crystal & symmetry & system & method & result & lab value \\
\hline
Co(OH)$_3$·H$_2$O & P2$_1$ & - & r2SCAN+U+rVV10 & formation energy from the elements -1.09 eV/atom & - \\
AlPtNi & I4mm & - & PBEsol & elastic-constant Debye temperature T$_D$ 353.9 K & - \\
MnFe4F15 & C2/c & - & a test of r2SCAN+U's magnetic order (no splitting calculated) & HSE06 mean altermagnetic band splitting 0.000 eV & - \\
ordered AlP$_{0.5}$Sb$_{0.5}$ & R3m & - & r2SCAN+D4 & calculated bandgap 0.62 eV & - \\
InZrPt$_2$ & Fm-3m & - & r2SCAN & cell volume per atom 18.1 Å³/atom & - \\
rock salt rubidium chloride & - & - & r2SCAN+rVV10 & ρ 2.86 g/cm³; energy relative to the most stable decomposition products -352 meV per atom; cohesive energy 3.35 eV/atom & density = 2800 kg/m³ (cubic, 298 K), cohesive energy = 152.9 kcal/mol (298 K) \\
Si2SeS3 & Cm & - & r2SCANh & net spin moment 0.00 μB/atom & - \\
LaRu2Si2 & I4/mmm & - & CHGNet 0.3.0 (machine-learned potential) & cell volume per atom 18.0 Å³/atom & - \\
W$_3$Ta$_5$ & P4/mmm & - & r2SCAN & net spin moment 0.00 μB/atom & - \\
half-Heusler NiScSb & F-43m & - & HSE06 & calculated lowest direct band-gap energy E$_{dir}$ 1.618 eV & - \\
RhNb & P4/mmm & - & r2SCAN & cell volume per atom 15.6 Å³/atom & volume = 15.38 Å³/atom (diffraction) \\
ZnBeSeTe & R3m & - & HSE06@PBE & calculated lowest direct band-gap energy E$_{dir}$ 2.326 eV & - \\
OsRh$_2$LiO$_6$ & Pmn2$_1$ & - & r2SCAN & largest site-resolved magnetic moment 0.46 μB; spontaneous magnetization 0.11 T; magnitude of the spin polarization at the Fermi level 99 %; energy of the lowest non-ferromagnetic order relative to the ferromagnetic state 12 meV per magnetic atom & - \\
Ru$_3$Ba$_4$O$_{10}$ & Cmce & - & r2SCAN & largest site-resolved magnetic moment 1.08 μB; spontaneous magnetization 0.00 T; energy of the lowest non-ferromagnetic order relative to the ferromagnetic state -25 meV per magnetic atom & ordered moment = 1 μB (for Ru, neutron powder diffraction) \\
indium(III) phosphide & - & -2.25% uniaxial strain along [110], other dimensions held & HSE06@PBE & calculated lowest direct band-gap energy E$_{dir}$ 1.359 eV & unstrained InP (F-43m): band gap = 1.34 eV (298 K) \\
Ir2Cu & P-6m2 & - & r2SCAN & compression modulus 289 GPa & - \\